First-principles data

Compound & Space group & System & Method & Remark & Result & experiment \\
\hline
eitelite Na2Mg(CO3)2 & - & - & DFT (PBE) & - & compression modulus 62 GPa & bulk modulus 71.1 GPa (single crystal, synchrotron single-crystal XRD in a diamond-anvil cell to 13.7 GPa) \\
BaCd2O3 & Imm2 & carriers: electrons & hybrid DFT (HSE06) & or more & smallest HSE06-calculated vertical energy difference between the electron band and the next band near the CB edge 3 eV & - \\
Ag3ZnF6 & P2_1/c & - & hybrid DFT (HSE06) & without spin-orbit coupling & hole Fermi surface complexity factor (HSE06) 0.6; smallest principal hole effective mass (HSE06) 13.25 m0; smallest HSE06 direct gap between the top two valence bands near the band edge 0.00 eV; assured p-type complexity factor at the HSE06 level 0.6; assured valence-band density of states effective mass at the HSE06 level 12.40 m0 & - \\
C26H26Cu2N8O8 & P-1 & - & r2SCAN+rVV10 shifted to the HSE06 gap & - & index of refraction at 31° to the b-axis for a wavelength of 589 nm 1.56; n (λ = 589 nm, E at 32° to c) 1.74; 589 nm refractive index along an indicatrix axis inclined at 44° to a 1.77 & - \\
ZnRuTaO6 & P42nm & - & DFT (r2SCAN) & - & ΔHf -2.0 eV atom⁻¹ & - \\
NbC/InGaP2 (001) Schottky junction & - & - & r2SCAN with HSE06 band edges & this method failed a lab check: a barrier's change between two contacts on one III–V crystal; this method failed a lab check: a barrier's change between two nitrides or other such compounds on Si or Ge & Ec − EF at the interface 0.52 eV; EF − Ev at the interface 1.21 eV & - \\
Ga7P3As2Sb2 & P1 & neutral Sb vacancy defect (VSb) (site 1 of 2), 28-atom cell & DFT (r2SCAN) & - & mean radial displacement of the defect's first coordination shell (positive outward) -0.224 Å; displacement d_max of the most displaced host atom 0.523 Å & - \\
AsP & Fm-3m & - & DFT (r2SCAN) & - & atomic volume 17 Å³/atom & - \\